{"formula": "YbICl2", "sg": "C2/m, #12", "xc": "r2SCAN+rVV10", "V/N [Å^3/atom]": 33.0}
{"formula": "ordered Zr0.5Ti1.5N", "sg": "Imma, #74", "xc": "r2SCAN meta-GGA", "V/N [Å^3/atom]": 13.3}
{"formula": "Ga2Al2PSb3", "sg": "C2, #5", "xc": "MACE-MPA-0 (machine-learned potential)", "V/N [Å^3/atom]": 27.1}
{"formula": "KNi2S2", "sg": "I4/mmm, #139", "xc": "r2SCAN meta-GGA", "V/N [Å^3/atom]": 18.1, "experiment": "volume 18.44 Å³/atom (diffraction)"}
{"formula": "Cs2Pb2STe2", "sg": "C2/m, #12", "xc": "HSE06 hybrid DFT", "V/N [Å^3/atom]": 45.3}
{"formula": "K2Cu2Cl7", "sg": "P-1", "xc": "r2SCAN+rVV10", "V/N [Å^3/atom]": 23.8}
{"formula": "K2BaNpO5", "sg": "Immm, #71", "xc": "r2SCAN+U", "V/N [Å^3/atom]": 18.2}
{"formula": "ordered HfS1.5Te0.5", "sg": "C2/m, #12", "case": "ε_[010] = -2%, uniaxial", "xc": "r2SCAN+D3(BJ)", "V/N [Å^3/atom]": 24.1}
{"formula": "Rb2CuAuO4", "sg": "Amm2, #38", "xc": "WC", "V/N [Å^3/atom]": 20.9}
{"formula": "β-ZnB4O7", "xc": "SevenNet-0 (machine-learned potential)", "V/N [Å^3/atom]": 7.8}
{"formula": "CrPt2Pd", "sg": "P4/mmm, #123", "xc": "r2SCAN meta-GGA", "V/N [Å^3/atom]": 14.7}
{"formula": "MgGa2S4", "sg": "R-3m", "xc": "HSE06+D3", "V/N [Å^3/atom]": 20.0, "experiment": "MgGa2S4 (C2/c): volume 20.81 Å³/atom (diffraction)"}
{"formula": "TlAgS", "sg": "Pnma, #62", "xc": "r2SCAN meta-GGA", "V/N [Å^3/atom]": 24.3}
{"formula": "SrPdBr6", "sg": "R-3, #148", "case": "ε_[1-100] = +1%, uniaxial", "xc": "r2SCAN meta-GGA", "V/N [Å^3/atom]": 30.8}
{"formula": "Nb2MoZn6", "sg": "R-3m, #166", "xc": "r2SCAN meta-GGA", "V/N [Å^3/atom]": 14.4}
{"formula": "Sc3SeS2", "sg": "Immm, #71", "xc": "SevenNet-0 (machine-learned potential)", "V/N [Å^3/atom]": 18.8}